Simulation summary

Formula, Symmetry, Theory, Mean plasma frequency [eV], measured
CaNiSn, P21/c, "r²SCAN, from the Fermi surface", 2.52, -
Ge3Si2Y3, "Fdd2, orthorhombic", "r²SCAN, from the Fermi surface", 2.60, -
palladium silicide, "P-62m, hexagonal", "r²SCAN, from the Fermi surface", 4.45, plasma energy = 2.8 eV (Drude fit to optical constants)